DFT results

* NaCuC2 (space group P4/mmm): DFT-r2SCAN S_vib(50 K) 14.0 J/(mol K), S_vib(100 K) 37.2 J/(mol K), S_vib(200 K) 76.0 J/(mol K), S_vib(298 K) 105.2 J/(mol K), S_vib(600 K) 164.0 J/(mol K), S_vib(1000 K) 211.2 J/(mol K)
* Y2ScSbO7 (space group Imma): DFT-r2SCAN S_vib(50 K) 12 J/(mol K), S_vib(100 K) 50 J/(mol K), S_vib(200 K) 136 J/(mol K), S_vib(298 K) 212 J/(mol K), S_vib(600 K) 377 J/(mol K), S_vib(1000 K) 510 J/(mol K)
* Ca3CuRhO6 (space group C2/c): DFT-r2SCAN S_vib(50 K) 10 J/(mol K), S_vib(100 K) 50 J/(mol K), S_vib(200 K) 145 J/(mol K), S_vib(298 K) 227 J/(mol K), S_vib(600 K) 396 J/(mol K), S_vib(1000 K) 531 J/(mol K)
* SrPdTeO6 (space group P312): DFT-r2SCAN S_vib(50 K) 12.6 J/(mol K), S_vib(100 K) 44.1 J/(mol K), S_vib(200 K) 109.8 J/(mol K), S_vib(298 K) 168.3 J/(mol K), S_vib(600 K) 300.6 J/(mol K), S_vib(1000 K) 409.5 J/(mol K)
* BaZnF4 (space group Cmc21): DFT-r2SCAN S_vib(50 K) 19.2 J/(mol K), S_vib(100 K) 57.6 J/(mol K), S_vib(200 K) 127.2 J/(mol K), S_vib(298 K) 178.2 J/(mol K), S_vib(600 K) 276.6 J/(mol K), S_vib(1000 K) 351.6 J/(mol K)
* InTe (space group Fm-3m): r²SCAN+rVV10 S_vib(50 K) 20.8 J/(mol K), S_vib(100 K) 47.8 J/(mol K), S_vib(200 K) 80.0 J/(mol K), S_vib(298 K) 99.6 J/(mol K), S_vib(600 K) 134.2 J/(mol K), S_vib(1000 K) 159.6 J/(mol K); vs measured: InTe (I4/mcm): standard entropy 105.7 J/(mol K) (298 K)
* In2TiO5 (space group Cmcm): DFT-r2SCAN S_vib(50 K) 10.4 J/(mol K), S_vib(100 K) 40.0 J/(mol K), S_vib(200 K) 106.4 J/(mol K), S_vib(298 K) 162.4 J/(mol K), S_vib(600 K) 283.2 J/(mol K), S_vib(1000 K) 380.0 J/(mol K)
* SiAsSe (space group Pnna): r²SCAN+rVV10 S_vib(50 K) 12.3 J/(mol K), S_vib(100 K) 33.0 J/(mol K), S_vib(200 K) 67.2 J/(mol K), S_vib(298 K) 92.4 J/(mol K), S_vib(600 K) 141.3 J/(mol K), S_vib(1000 K) 178.8 J/(mol K)
* Rh2Al5 (space group P63/mmc): DFT-r2SCAN S_vib(50 K) 8.4 J/(mol K), S_vib(100 K) 42.0 J/(mol K), S_vib(200 K) 117.6 J/(mol K), S_vib(298 K) 175.7 J/(mol K), S_vib(600 K) 289.8 J/(mol K), S_vib(1000 K) 377.3 J/(mol K)
* InPO4 (space group I41/amd): DFT-r2SCAN S_vib(50 K) 4.8 J/(mol K), S_vib(100 K) 22.8 J/(mol K), S_vib(200 K) 64.2 J/(mol K), S_vib(298 K) 99.6 J/(mol K), S_vib(600 K) 181.2 J/(mol K), S_vib(1000 K) 250.8 J/(mol K)
* Fe3Al2Si3O12 (space group Cc): r²SCAN+U S_vib(50 K) 12 J/(mol K), S_vib(100 K) 58 J/(mol K), S_vib(200 K) 180 J/(mol K), S_vib(298 K) 296 J/(mol K), S_vib(600 K) 570 J/(mol K), S_vib(1000 K) 806 J/(mol K); vs measured: Fe3Al2Si3O12 (Ia-3d): standard entropy 342.6 J/(mol K) (298.15 K, evaluated compilation)
* Ca2Cu2HfS5 (space group C2/m): DFT-r2SCAN S_vib(50 K) 35 J/(mol K), S_vib(100 K) 107 J/(mol K), S_vib(200 K) 232 J/(mol K), S_vib(298 K) 320 J/(mol K), S_vib(600 K) 487 J/(mol K), S_vib(1000 K) 613 J/(mol K)